Q: What does DFT (LDA) give for rhodium replacing yttrium (Rh_Y) in Y₂C₃N₆ [P1̄] (sublattice concentration 1/6) (remark: doubtful: it includes the strain energy of another functional's geometry)?
A: The ΔE_sub is 8.10 eV.

Q: What does DFT-r2SCAN give for Mn₂FeGa [Fm3̄m]?
A: The ωp is 2.84 eV, the root-mean-square Fermi velocity is 2.74 ×10⁵ m/s and the bulk resistivity × electron mean free path is 18.0 ×10⁻¹⁶ Ω m².

Task: estimate the r2SCAN+SOC result for conduction-band electrons in orthorhombic Bi₄Ti₃O₁₂ [Aea2].
Answer: Seebeck coefficient α for a doping density of 1e+18/cm³ at 900 K -672 μV K⁻¹, Seebeck coefficient α for a doping density of 1e+19/cm³ at 900 K -474 μV K⁻¹, Seebeck coefficient α for a doping density of 1e+20/cm³ at 900 K -281 μV K⁻¹ and Seebeck coefficient α for a doping density of 1e+21/cm³ at 900 K -120 μV K⁻¹

Task: estimate the r2SCAN+rVV10 result for single-layer GeSe supported on TiSe₂.
Answer: unrelaxed W_sep 0.334 J/m^2, interlayer spacing at the contact 3.28 Å, work function Φ of the contact 5.51 eV and vacuum-level shift ΔE_vac upon sheet adsorption -0.431 eV

Task: estimate the DFT-r2SCAN result for Y3NiIn3Si2 [P-62m].
Answer: average atomic basin volume of yttrium from Bader analysis 16.3 Å3, average atomic basin volume of nickel from Bader analysis 17.9 Å3, average atomic basin volume of indium from Bader analysis 23.0 Å3 and average atomic basin volume of silicon from Bader analysis 26.8 Å3

Q: What does r2SCAN+rVV10 with HSE06 band edges give for cubic CaF₂(110) covered by cubic FeCo(110) (remark: this method failed a lab check: a barrier's change between two metals on one substrate)?
A: The n-SBH is 3.36 eV and the p-SBH is 6.13 eV.

Task: estimate the DFT-r2SCAN result for PrPtSb [P6₃mc].
Answer: Pr 5d PDOS at EF (states/eV/Pr atom) 0.46, Pt 5d PDOS at EF (states/eV/Pt atom) 0.087, Sb 5s PDOS at EF (states/eV/Sb atom) 0.010 and Sb 5p PDOS at EF (states/eV/Sb atom) 0.10

Q: What does DFT-r2SCAN give for the Mössbauer signal from 121Sb nuclei in Ti₆Sb₂P [P6̄2m]?
A: The δIS (Sb, rel. to InSb) is 2.20 mm/s, the quadrupole coupling eQV_zz at the Sb site is -1.75 mm/s, the electric field gradient (EFG) Vzz at antimony nuclei is 3.99 ×10²¹ V/m² and the η of the EFG at Sb is 0.00.

Task: estimate the DFT-r2SCAN result for TiCoRh₄Zn₂ [P4/mmm].
Answer: maximum spin moment within an atomic sphere 2.44 Bohr magnetons

Task: estimate the DFT-r2SCAN result for La5ZnGa2 [I4/mcm].
Answer: La 5d PDOS at EF (states/eV/La atom) 1.03, La 4f PDOS at EF (states/eV/La atom) 0.10, Zn 3d PDOS at EF (states/eV/Zn atom) 0.013, Ga 4s PDOS at EF (states/eV/Ga atom) 0.029 and Ga 4p PDOS at EF (states/eV/Ga atom) 0.40

Task: estimate the DFT-r2SCAN result for Rb₂TiCl₅ [P4/mmm].
Answer: theoretical electronic band gap 0.00 eV

Task: estimate the DFT-r2SCAN result for Cs2RbPbF6 [R-3m].
Answer: average atomic basin volume of cesium from Bader analysis 39.2 Å3, average atomic basin volume of rubidium from Bader analysis 25.0 Å3, average atomic basin volume of lead from Bader analysis 16.8 Å3 and average atomic basin volume of fluorine from Bader analysis 18.8 Å3

Task: estimate the r2SCAN+U result for Mn₂(HPO₃)F₂ [Pnma].
Answer: Néel point 25 K, magnetic ordering temperature in the mean-field approximation 39 K, Curie–Weiss temperature -41 K, spin-wave bandwidth 4.4 meV and highest magnon speed 1.4 km/s

Q: What does DFT-r2SCAN give for a (101)-oriented surface of Ta₄BeSi₃As₄ [Pm]?
A: The surface energy σ is 1.58 J/m^2.

Q: What does DFT-r2SCAN give for a (110)-oriented surface of wurtz-stannite Cu₂FeSiS₄ (terminated by FeS over CuS)?
A: The local magnetic moment of the topmost Fe atoms is 3.24 Bohr magnetons.

Task: estimate the DFT-r2SCAN result for SrMoON₂ [P1].
Answer: elastic tensor component C24 50.0 GPa, elastic tensor component C25 1.8 GPa, elastic tensor component C26 5.0 GPa, elastic tensor component C34 17.4 GPa, elastic tensor component C35 -3.8 GPa and elastic tensor component C36 0.3 GPa

Task: estimate the DFT-r2SCAN result for Sr2Zn3Ga [Fmmm].
Answer: average atomic basin volume of strontium from Bader analysis 20.6 Å3, average atomic basin volume of zinc from Bader analysis 26.3 Å3 and average atomic basin volume of gallium from Bader analysis 30.3 Å3

Task: estimate the r2SCAN+rVV10 result for CsLuZnTe2Se [Cmcm].
Answer: electric field gradient (EFG) Vzz at cesium nuclei 6.43 ×10²¹ V/m², η of the EFG at Cs 0.05, Cs quadrupolar coupling constant CQ (absolute value) 0.533 MHz, highest Cs NQR frequency 0.114 MHz, electric field gradient (EFG) Vzz at lutetium nuclei 7.19 ×10²¹ V/m² and η of the EFG at Lu 0.49

Q: What does r2SCAN+SOC give for Ba₂SnTe₂S₂ [P2₁/m] (remark: The undoped crystal's own electrons and holes change the coefficient by 10 μV/K or more up to 10¹⁸ per cm³ at 900 K, and the second set's often at heavier doping and lower temperature too. Those values hang on the gap, and on giving electrons and holes the same relaxation time. r2SCAN usually makes a gap too narrow. HSE06 gives these bands a gap of 1.30 eV)?
A: The electrical conductivity per relaxation time σ/τ of the undoped material in its most conductive direction at 600 K is 0.00092 ×10¹⁸ per Ω m s, the electrical conductivity per relaxation time σ/τ of the undoped material in its most conductive direction at 900 K is 0.036 ×10¹⁸ per Ω m s, the second-largest principal value of intrinsic σ/τ at 600 K is 0.00045 ×10¹⁸ per Ω m s, the second-largest principal value of intrinsic σ/τ at 900 K is 0.015 ×10¹⁸ per Ω m s, the σ/τ (no doping, third principal direction, T = 600 K) is 0.00023 ×10¹⁸ per Ω m s and the σ/τ (no doping, third principal direction, T = 900 K) is 0.0081 ×10¹⁸ per Ω m s.

Task: estimate the r2SCAN with HSE06 band edges result for titanium replacing silicon (Ti_Si) in tetragonal SiS₂ [I4̄2d].
Answer: number of unpaired electrons in the +1 charge state 1, number of unpaired electrons in the 0 charge state 0.00 and number of unpaired electrons in the -1 charge state 1

Task: estimate the DFT-HSE06 result for LiPaBr₆ [C2].
Answer: theoretical lowest direct bandgap 3.30 eV, theoretical Eg^SOC 3.09 eV and theoretical lowest direct energy gap with spin–orbit effects 3.10 eV

Task: estimate the r2SCAN+SOC result for holes in TlBiTe2 [R-3m] (remark: The undoped crystal's own electrons and holes change the coefficient by 10 μV/K or more up to 10¹⁹ per cm³ at 300 K, up to 10¹⁹ at 600 K and up to 10²⁰ at 900 K, and the second set's often at heavier doping and lower temperature too. Those values, of which some even have their sign reversed, hang on the gap, and on giving electrons and holes the same relaxation time. r2SCAN usually makes a gap too narrow. HSE06 gives these bands a gap of 0.05 eV).
Answer: peak relaxation-time-normalized power factor at 300 K 14 ×10¹⁰ W/(m K² s), peak relaxation-time-normalized power factor at 600 K 50 ×10¹⁰ W/(m K² s) and peak relaxation-time-normalized power factor at 900 K 93 ×10¹⁰ W/(m K² s)

Task: estimate the r2SCAN+U result for CsFeMo2O8 [P-3m1].
Answer: average atomic basin volume of cesium from Bader analysis 35.4 Å3, average atomic basin volume of iron from Bader analysis 7.4 Å3, average atomic basin volume of molybdenum from Bader analysis 11.5 Å3 and average atomic basin volume of oxygen from Bader analysis 18.1 Å3

Task: estimate the DFT-HSE06 result for FeTe₆O₁₃ [P1̄].
Answer: theoretical lowest direct bandgap 2.58 eV and theoretical Eg^SOC 2.51 eV

Task: estimate the r2SCAN+rVV10 with HSE06 band edges result for zinc replacing indium (Zn_In) in InAs (at the defect's most favorable μ limit).
Answer: energy of defect formation with the Fermi level at the gap centre 0.36 eV

Task: estimate the r2SCAN+rVV10 result for Cs₂BeS₂ [P2₁/c].
Answer: electric field gradient (EFG) Vzz at beryllium nuclei 0.98 ×10²¹ V/m², η of the EFG at Be 0.36, Be quadrupolar coupling constant CQ (absolute value) 1.25 MHz and highest Be NQR frequency 0.641 MHz

Task: estimate the DFT-r2SCAN result for La₂MnRh₃Sb₄ [P4̄m2].
Answer: DOS at the Fermi level (SOC included) 0.44 per eV per atom

Task: estimate the DFT-r2SCAN result for Mn₂AlIn [P4/mmm].
Answer: density of states within about 0.2 eV of the Fermi energy 0.591 states/eV per atom, ⟨vF⟩ 4.768 10⁵ m/s, spin polarization near EF -50.27 %, arithmetic mean of the Voigt and Reuss shear moduli 56.41 GPa, E_Hill 137.6 GPa and single-crystal elastic constant C11 154.7 GPa

Q: What does r2SCAN+rVV10 give for (NH₄)₄(H₆TeO₆)₂(P₄O₁₂)·2H₂O [P1̄]?
A: The cell volume per atom is 9.4 Å^3/atom.
Experiment gives (NH4)4(H6TeO6)2(P4O12)·2H2O (P-1) a volume of 9.59 Å³/atom (diffraction).

Task: estimate the r2SCAN+rVV10 result for C₁₄H₂₄Cu₂O₂₂ [P1̄].
Answer: electron effective mass mn* (density of states) 13 m_e, CB effective density of states at 300 K 1.1e+21 cm⁻³, CB1–CB2 separation within the CBM spin channel 0.00 eV, energy separation to the opposite-spin conduction band minimum 2.60 eV, mh* 15 m_e and hole DOS mass mdh 7.7 m_e

Task: estimate the DFT-r2SCAN result for Pd₄CuAu₃ [I4/mmm].
Answer: Pd 4d PDOS at EF (states/eV/Pd atom) 0.61, Cu 3d PDOS at EF (states/eV/Cu atom) 0.18 and Au 5d PDOS at EF (states/eV/Au atom) 0.15

Q: What does SevenNet-0 (machine-learned potential) give for Nb₂Mo₂CN₃ [P2/m]?
A: The arithmetic mean of the Voigt and Reuss shear moduli is 49.07 GPa, the E_Hill is 135.2 GPa, the Poisson's ratio (Voigt–Reuss–Hill average) is 0.378, the aggregate compressional wave velocity VP is 5.474 km/s, the polycrystalline transverse sound velocity is 2.428 km/s and the ΘD (elastic) is 369.4 K.